Simulation summary

Ga7BN8 (Cm), B on N's site, site 4b at 0.08 0.28 0.53 by DD-RSH-CAM => (2+/-) CTL above the VBM 2.28 eV, (2+/-) CTL below the CBM 1.57 eV, (-/2-) CTL above the VBM 3.23 eV, (-/2-) CTL below the CBM 0.62 eV
Ca2AgAlTe4 (I-42m) by HSE06 => calculated energy band gap 2.44 eV
nickel monosilicide (NiSi) (Pmmn, orthorhombic) by r²SCAN, from the Fermi surface => ⟨ω$_p$⟩ 5.04 eV; vs experimental value: NiSi (Pnma): plasma energy 3.8 eV (Drude fit to optical constants)
NaCd4P3 (R-3m) by r²SCAN => cell volume per atom 22.8 Å^3/atom
Th$_6$AsSe$_2$S$_3$ (C2/m, monoclinic) by r²SCAN => cell volume per atom 25.0 Å^3/atom
AgGe$_2$BO$_6$ (C2/c, monoclinic), electron carriers by r²SCAN + SOC => Seebeck coefficient S at T = 600 K and doping concentration 1e+18 cm⁻³ -466 μV K⁻¹, Seebeck coefficient S at T = 600 K and doping concentration 1e+19 cm⁻³ -271 μV K⁻¹, Seebeck coefficient S at T = 600 K and doping concentration 1e+20 cm⁻³ -105 μV K⁻¹
Hf(0001) [P6$_3$/mmc] on Ag$_2$O(110) [Pn-3m] by r²SCAN+rVV10 with HSE06 band edges (remark: this method failed a lab check: a barrier's change between two metals on one substrate) => n-type Schottky barrier 0.0917 eV, p-type Schottky barrier 0.939 eV
Cu$_5$Ca (P6/mmm, hexagonal) by r²SCAN => ħω_p (intraband, unscreened) 6.53 eV, smallest principal Drude plasma energy ħω_p 5.53 eV, ħω of the lowest plasmon 7.73 eV, plasmonic FOM (−Re ε/Im ε) at 633 nm 0.90, solar absorptance α$_s$ (opaque) 27 %, luminous transmittance T$_{lum}$ for a 10 nm thin film 37 %
amorphous aluminum-oxygen (40 at.% Al and 60 at.% O), S$_\text{O}$ defect, site-averaged by HSE06 (remark: this method failed its lab check; a learned potential made the glass) => effective Hubbard correlation energy U of the defect in the +1 charge state -0.65 eV
SrGa2Si2O8 (P21/c), Li on Sr's site by r²SCAN with HSE06 band edges (remark: further charges may be stable) => number of unpaired electrons per defect of charge 0 1, number of unpaired electrons per defect of charge -1 0.00
Cu$_3$CaO$_4$ (Cmmm, orthorhombic) by r²SCAN (remark: doubtful: the run may have ended in a false, metastable or unconverged electronic or spin state) => electronic DOS in a window of about ±0.2 eV centered on the Fermi energy 0.372 states/eV per atom
Ti$_7$SiN$_8$ (Fm-3m, cubic), dilute solid solution of vanadium by r²SCAN (remark: it replaces Si; with a chemical potential of 0.0 eV for the replaced atom) => solution energy referenced to the solute's elemental chemical potential -3.52 eV
AlMgLiH$_6$ (P4$_2$nm, tetragonal) by r²SCAN => cell volume per atom 8.9 Å^3/atom
In$_3$Y$_2$ (Cmce, orthorhombic) by r²SCAN => Y-4d N(E$_F$) per eV per Y atom 1.11, In-5s N(E$_F$) per eV per In atom 0.037, In-5p N(E$_F$) per eV per In atom 0.35
Ni$_4$Nb$_9$Si (I4/mcm, tetragonal) by r²SCAN => Nb-4d N(E$_F$) per eV per Nb atom 0.95, Ni-3d N(E$_F$) per eV per Ni atom 0.79, Si-3p N(E$_F$) per eV per Si atom 0.075
Pd on amorphous ZrO2 by r²SCAN (remark: a learned potential made the glass) => work function of the separated electrode 4.93 eV, unrelaxed W$_{sep}$ 1.20 J m-2
YMn6Sn4Ge2 (P6/mmm) by r²SCAN => electric field gradient (EFG) V$_{zz}$ at yttrium nuclei -0.95 ×10²¹ V/m², Y quadrupolar asymmetry parameter η$_Q$ 0.05, electric field gradient (EFG) V$_{zz}$ at manganese nuclei -3.68 ×10²¹ V/m², Mn quadrupolar asymmetry parameter η$_Q$ 0.66, Mn quadrupolar coupling constant C$_Q$ (absolute value) 29.3 MHz, highest nuclear quadrupole resonance frequency of manganese 8.21 MHz
beta-hafnium molybdate (C2/c, monoclinic), F$_\text{O}$ defect, 8f lattice site located at 0.09, 0.11, 0.58 by r²SCAN with HSE06 band edges (remark: further charges may be stable) => (+/0) CTL above the VBM 3.45 eV, (+/0) CTL below the CBM 0.93 eV
Fe$_9$NbTa$_2$ (R-3m, rhombohedral) by r²SCAN => occupation n_5d per Ta atom 4.1, occupied Ta 5d band center relative to the Fermi level -2.88 eV, occupation n_4d per Nb atom 4.3, occupied Nb 4d band center relative to the Fermi level -2.60 eV, occupation n_3d per Fe atom 6.8, occupied Fe 3d band center relative to the Fermi level -2.68 eV
UBaTlSe$_4$ (I4mm, tetragonal) by r²SCAN+rVV10 => m$_e$* (∥ ab) 2.3 m0
K2NiF4-type rubidium tetrafluorozincate by r²SCAN => electron effective mass m* 0.49 m0
PdMg$_2$Sr$_2$ (C2/c, monoclinic) by r²SCAN => Mg–Pd nearest-neighbor distance 2.70 Å, Sr–Pd nearest-neighbor distance 3.22 Å
ScSeS (C2/m, monoclinic), temperature: 300 K by r²SCAN => lattice component of thermal conductivity (κ$_l$) 6.7 W/(m K), lattice thermal conductivity without isotope scattering 6.8 W/(m K), lattice contribution to the thermal conductivity with 100 nm grains 4.7 W/(m K), lattice component of thermal diffusivity 4.0 mm²/s, volumetric heat capacity at constant volume 1.68 MJ/(m³ K), heat-capacity-weighted relative anharmonic linewidth (% of phonon frequency) 1.5
AlInCa$_2$ (Fm-3m, cubic) by r²SCAN => cell volume per atom 26.9 Å^3/atom
AuCuCs$_2$Cl$_2$Br$_4$ (I4/mmm, tetragonal), under uniaxial strain of -2% in the [100] direction by HSE06 => lattice constant c 11.23 Å, crystal density 4.562 g/cc, nearest-neighbor distance averaged over all atoms 2.641 Å, smallest first-neighbour distance of bromine 2.458 Å, distance from Br to its farthest first-shell neighbor 2.994 Å, average Poisson strain 0.692 %
AuScTe$_2$ (R-3m, rhombohedral) by PET-OMat-S (machine-learned potential) => lowest Γ-point phonon frequency excluding acoustic modes (imaginary reported as negative) 46.26 cm⁻¹
C$_{13}$H$_9$MnNO$_5$ (Imma, orthorhombic) by r²SCAN+rVV10 (remark: has imaginary modes) => frequency of the most unstable phonon mode -48 cm⁻¹, highest lattice vibrational frequency 3267 cm⁻¹
PtSnS$_2$Se$_2$ (C2, monoclinic) by HISS => calculated lowest direct band-gap energy E$_{dir}$ 1.148 eV
AlSrB$_3$O$_7$ (Cmme, orthorhombic), temperature: 600 K by r²SCAN => κ$_L$,a 6.2 W/(m K), b-axis lattice thermal conductivity 6.8 W/(m K), κ$_{lat}$ (c axis) 5.8 W/(m K)
Cu$_3$AsSe$_2$S$_2$ (C2, monoclinic), positive charge carriers (holes) by r²SCAN + SOC (remark: The undoped crystal's own electrons and holes change the coefficient by 10 μV/K or more up to 10²¹ per cm³ at 300 K, up to 10²¹ at 600 K and up to 10²¹ at 900 K, and the second set's often at heavier doping and lower temperature too. Those values hang on the overlap, and on giving electrons and holes the same relaxation time. r2SCAN can close a real gap. HSE06 gives these bands a gap of 0.21 eV) => (PF/τ)_max (300 K) 7.8 ×10¹⁰ W/(m K² s), (PF/τ)_max (600 K) 25 ×10¹⁰ W/(m K² s), (PF/τ)_max (900 K) 38 ×10¹⁰ W/(m K² s)
Mg2RuRhAs2 (magnesium ruthenium rhodium arsenide) (#72) by r²SCAN => Ru–As nearest-neighbor distance 2.48 Å, Rh–As nearest-neighbor distance 2.57 Å, Mg–As nearest-neighbor distance 2.70 Å
YLaRbKTe$_2$S$_2$ (P2/m, monoclinic) by LDA (remark: doubtful: the cell and its end members may not have kept one structure) => ΔH$_{mix}$ relative to KRbLaYTe$_4$ (P2/m) and KRbLaYS$_4$ (P2/m) 41.00 meV atom⁻¹